DFT results

compound & space group & system & functional & remark & maximum zone-center phonon frequency (no LO-TO splitting) [cm^-1] & experimental value \\
\hline
F5Mn6O7 & Cm & - & r²SCAN+U & without LO-TO splitting & 751 & - \\
TaVPd10 & C2/m & - & PET-OMat-S (machine-learned potential) & without LO-TO splitting & 226 & - \\
Ag2MnSnS4 & Pmn21 & - & r2SCAN & without LO-TO splitting & 343 & - \\
γ-Ni2O4Si & - & biaxially strained by +1.6% in the (110) plane, cell otherwise fixed & SevenNet-0 (machine-learned potential) & without LO-TO splitting & 765 & unstrained Ni2O4Si (Fd-3m): highest zone-centre phonon = 848 cm⁻¹ (Raman) \\
ordered Mg0.25Hg0.5Zn0.25Te & R3m & - & r2SCAN & without LO-TO splitting & 260 & - \\
Mg4SnZnO6 (magnesium tin zinc oxide) & C2/m & - & SevenNet-0+D3(BJ) (machine-learned potential) & without LO-TO splitting & 584 & - \\
AsI5Rb2 & I4mm & - & LDA & without LO-TO splitting & 235 & - \\
Li2TaBiO6 (lithium tantalum bismuth oxide) & R3 & biaxial ε_∥ = +1.5%, (0001) plane & PBEsol & without LO-TO splitting & 762 & - \\
Li3PSe3Te & Cm & - & PBEsol & without LO-TO splitting & 423 & - \\
FOY & Pbca & - & r2SCAN & without LO-TO splitting & 592 & - \\
ordered In0.25Ga0.75P0.25Sb0.5As0.25 & Pmm2 & uniaxial strain ∥ [001]: -3%, transverse dimensions constant & PBEsol & without LO-TO splitting & 322 & - \\
intermetallic NbMo & Pm-3m & - & PBEsol & without LO-TO splitting & 259 & - \\
CO2 & P42/mnm & 1 GPa & PBEsol+D3 & without LO-TO splitting & 2337 & CO2 (alpha-CO2 (cubic), Pa-3): highest zone-centre phonon = 2344 cm⁻¹ (film, 65 K, infrared transmission spectroscopy) \\
ordered Sn0.25Si0.75 & P3m1 & uniaxially strained by -1% along [0001] & PBEsol & without LO-TO splitting & 464 & - \\
intermetallic MgCuSn & F-43m & - & r2SCAN & without LO-TO splitting & 230 & - \\
PdSe2 & P21/c & +1% biaxial strain in the (001) plane & r²SCAN+rVV10 & without LO-TO splitting & 262 & unstrained PdSe2 (orthorhombic puckered pentagonal layered, Pbca): highest zone-centre phonon = 271.5 cm⁻¹ (300 K, Raman) \\
FeCo2AlC (iron cobalt aluminum carbide) & P4/mmm & biaxially strained by +2% in the (100) plane, cell otherwise fixed & MACE-MPA-0 (machine-learned potential) & without LO-TO splitting & 559 & - \\
CuRhS2 & R-3m & - & r2SCAN & has imaginary modes; without LO-TO splitting & 434 & - \\
CsGeI6Sb & P312 & - & HSE06 & without LO-TO splitting & 163 & - \\
Al5As4Bi3Ga2 & R3m & - & PBEsol & without LO-TO splitting & 352 & - \\
intermetallic CaYPt2 & P4/mmm & uniaxially strained by -0.75% along [001] & r2SCAN & without LO-TO splitting & 238 & - \\
intermetallic TaPt2Pd & Pmmn & - & PBEsol & without LO-TO splitting & 197 & - \\
Li2ZnCl4 & Fd-3m & - & r2SCAN & without LO-TO splitting & 363 & highest zone-centre phonon = 291 cm⁻¹ (powder, FT-Raman spectroscopy) \\
ClNdTe & P4/nmm & - & r²SCAN+rVV10 & without LO-TO splitting & 259 & - \\
intermetallic Cu5Zn4Ga & P4/mmm & - & PBEsol & without LO-TO splitting & 209 & - \\
weberite-type La3NbO7 & Pnma & biaxial ε_∥ = +2.4%, (100) plane & PBEsol & without LO-TO splitting & 829 & - \\
intermetallic TiAu4 & I4/m & biaxial ε_∥ = +1.6%, (110) plane & r2SCAN & without LO-TO splitting & 194 & - \\
L21 Fe2MnSi & - & biaxially strained by +1.6% in the (110) plane, cell otherwise fixed & PBEsol & without LO-TO splitting & 341 & - \\
F2HLi & R-3m & - & r2SCAN & without LO-TO splitting & 1518 & - \\
BaNbO8P2 & C2/m & - & r2SCAN & without LO-TO splitting & 1180 & - \\
CaGa2P2O7 & R32 & on the lattice of CaGa2As2O7 & MACE-MPA-0 (machine-learned potential) & without LO-TO splitting & 944 & - \\
ordered In0.25Al0.75P0.5Sb0.5 & Cm & +2.25% shear, axes [010] and [001] & PBEsol & without LO-TO splitting & 388 & - \\